monoclinic RbBiMnTe3 (P2_1/m, monoclinic); r2SCAN+rVV10; largest sphere-integrated spin magnetisation: 4.29 μ_B
rhombohedral NiP2O7 (R-3, rhombohedral); r2SCAN+U; in-plane (ab) electron effective mass: 2.5 m_0; electron m* (∥ c): 1.6 m_0
trigonal Mg3Cd2Zn3O8 (P3m1, trigonal); HSE06; computed largest energy gap near the Fermi level: 2.166 eV; computed electronic gap between occupied and empty levels: 2.166 eV
monoclinic YCo3P2 (C2/m, monoclinic); r2SCAN; average Bader volume of Y: 13.2 Å3; average Bader volume of Co: 11.2 Å3; average Bader volume of P: 15.2 Å3
monoclinic AgAs2 (P2_1/c, monoclinic); r2SCAN; bulk modulus B: 56 GPa
corundum-type Co4Nb2O9; HSE06; E_form: -2.10 eV per atom
orthorhombic TiF4 (Pnma, orthorhombic); r2SCAN+rVV10; electron effective mass along [010]: 3.2 m_0
LiCd3Co4Mn8S16 (P-4m2); r2SCAN; mass density: 3.78 g/cm³; decomposition energy (negative if stable): 30 meV/atom; E_coh: 3.91 eV per atom; N(E_F): 0.19 per eV per atom
GdAlO3 perovskite; revPBE+D3; computed minimum vertical gap between the valence and conduction bands: 3.44 eV [expt.: optical gap = 7.08 eV (host exciton energy)]
rhombohedral Fe2Ir3 (R-3m, rhombohedral); r2SCAN; average Bader volume of Fe: 10.3 Å3; average Bader volume of Ir: 15.7 Å3
LiClO4 (Pnma); r2SCAN; V_zz at the Li nucleus: 0.098 ×10²¹ V/m²; Li quadrupolar asymmetry parameter η_Q: 0.66; absolute value of eQV_zz/h at the lithium nucleus: 0.095 MHz; Li NQR frequency ν_NQR (highest line): 0.051 MHz; V_zz at the Cl nucleus: -0.84 ×10²¹ V/m²; Cl quadrupolar asymmetry parameter η_Q: 0.45
rhombohedral CaGa2As2 (R-3m, rhombohedral), sulfur substituting for arsenic (SAs), in the growth that favours it most; r2SCAN with HSE06 band edges; E_form at the VBM (q = +1): 1.96 eV; E_form at the VBM (q = 0): 2.34 eV; E_form at the VBM (q = -1): 2.73 eV
monoclinic Sr2GeO2S2 (C2/m, monoclinic); HSE06+BSE; binding energy of the lowest zero-momentum exciton: 0.661 eV; lowest optically allowed excitonic transition energy: 3.081 eV; 589 nm refractive index with excitonic contributions included: 2.497
tetragonal Hg2TeSe (P-4m2, tetragonal); r2SCAN+rVV10; V_zz at the Te nucleus: 5.91 ×10²¹ V/m²; Te quadrupolar asymmetry parameter η_Q: 0.00; V_zz at the Se nucleus: -4.51 ×10²¹ V/m²; Se quadrupolar asymmetry parameter η_Q: 0.00
tetragonal FePd3Ni4 (I4/mmm, tetragonal); PET-OMat-S (machine-learned potential); E_form: -0.02 eV per atom
tetragonal SrLa4Pt4 (I4/m, tetragonal); r2SCAN; density of states at the Fermi level: 0.65 per eV per atom
tetragonal YPt3P (P4mm, tetragonal); r2SCAN; wavenumber of the lowest-lying optical phonon at the Brillouin zone centre (negative if imaginary): 73.58 cm⁻¹
BaCa(O2)2 (P-1), holes; r2SCAN+SOC; S (900 K, doping 1e+18 cm⁻³): 857 μV K⁻¹; S (900 K, doping 1e+19 cm⁻³): 659 μV K⁻¹; S (900 K, doping 1e+20 cm⁻³): 461 μV K⁻¹; S (900 K, doping 1e+21 cm⁻³): 269 μV K⁻¹
monoclinic Na2SnSe3 (P2_1/c, monoclinic); r2SCAN+rVV10; electron effective mass along [010]: 0.33 m_0; conduction-band effective mass 14° off the bc-plane normal: 0.34 m_0; electron mass 14° off the c-axis: 0.40 m_0
monoclinic La2YScO6 (P2_1/c, monoclinic), electrons as charge carriers; r2SCAN+SOC; S (600 K, doping 1e+18 cm⁻³): -681 μV K⁻¹; S (600 K, doping 1e+19 cm⁻³): -484 μV K⁻¹; S (600 K, doping 1e+20 cm⁻³): -289 μV K⁻¹; S (600 K, doping 1e+21 cm⁻³): -122 μV K⁻¹
Sr3AgBiO6 (R-3c); r2SCAN; phonon contribution to the Helmholtz free energy (T = 50 K): 45 meV/atom; phonon contribution to the Helmholtz free energy (T = 100 K): 42 meV/atom; phonon contribution to the Helmholtz free energy (T = 200 K): 26 meV/atom; phonon contribution to the Helmholtz free energy (T = 298 K): 1 meV/atom; phonon contribution to the Helmholtz free energy (T = 600 K): -116 meV/atom; phonon contribution to the Helmholtz free energy (T = 1000 K): -328 meV/atom
monoclinic CdSe2O5 (C2/c, monoclinic), hole carriers; HSE06+SOC; S (300 K, doping 1e+18 cm⁻³): 689 μV K⁻¹; S (300 K, doping 1e+19 cm⁻³): 491 μV K⁻¹; S (300 K, doping 1e+20 cm⁻³): 296 μV K⁻¹; S (300 K, doping 1e+21 cm⁻³): 117 μV K⁻¹
InAsO3 (R3m), holes; r2SCAN+SOC; maximum PF/τ at 300 K: 19 ×10¹⁰ W/(m K² s); maximum PF/τ at 600 K: 35 ×10¹⁰ W/(m K² s); maximum PF/τ at 900 K: 39 ×10¹⁰ W/(m K² s)
tetragonal Y12ScIn3 (P4/mmm, tetragonal); r2SCAN; average partial charge on yttrium by Bader partitioning: 0.66 e; average partial charge on indium by Bader partitioning: -2.29 e